We ran DFT (r2SCAN) on KCd (No. 194) and found that its ρ_calc is 3.50 g/cc and its total density of states (TDOS) at E_F is 0.46 per eV per atom.

When L1₁-ordered PtCu (+4.5% uniaxial strain along [0001]) is calculated with SevenNet-0 (machine-learned potential), the strain energy per atom is 17.86 meV per atom and the uniaxial stress σ (positive in tension) is 8.380 GPa.

We ran DFT-PBEsol on a 2D form of SnPtS2Se2 (+0.5% uniaxial strain in its plane, at right angles to a shortest lattice vector) (remark: doubtful) and found that its EA is 4.57 eV.

When TmCu2In (Fm-3m) is calculated with DFT (r2SCAN) (remark: 4f moments left out), the net magnetization is 0.00 Bohr magnetons per atom.

We ran r²SCAN+rVV10 on Cu2SiTe3 (No. 44) and found that its mean atomic volume is 25.6 Å³/atom.

When WSO2 (P4/mmm) is calculated with PET-MAD-S 1.6 (machine-learned potential), the mean atomic volume is 16.9 Å³/atom.

When Ru2InGa3 (C2) is calculated with DFT (r2SCAN), the ρ_calc is 9.61 g/cc, the signed distance to the hull of all other phases (positive above) is 113 meV per atom and the E_coh is 4.19 eV/atom.

When alpha-quartz BeF2 (P3121) is calculated with r²SCAN+rVV10, the calculated minimum vertical gap between the valence and conduction bands is 9.57 eV.

Experiment gives GaP (F-43m) a volume of 20.24 Å³/atom (diffraction). When zinc-blende GaP (F-43m) is calculated with AM05, the mean atomic volume is 20.1 Å³/atom.

We ran DFT (r2SCAN) on Ca2AuBi (No. 225) and found that its ρ_calc is 7.43 g/cc, its E_coh is 3.40 eV/atom and its total density of states (TDOS) at E_F is 0.00 per eV per atom.

We ran DFT-PBE on EuV2As2 (No. 139) and found that its enthalpy of formation is -0.73 eV/atom.

When Ca3Ga3Sn2GeH3 (No. 146) is calculated with PET-OMAD-S (machine-learned potential), the aggregate shear-wave velocity V_S is 2.379 km/s and the θ_D from the mean sound velocity is 297.1 K.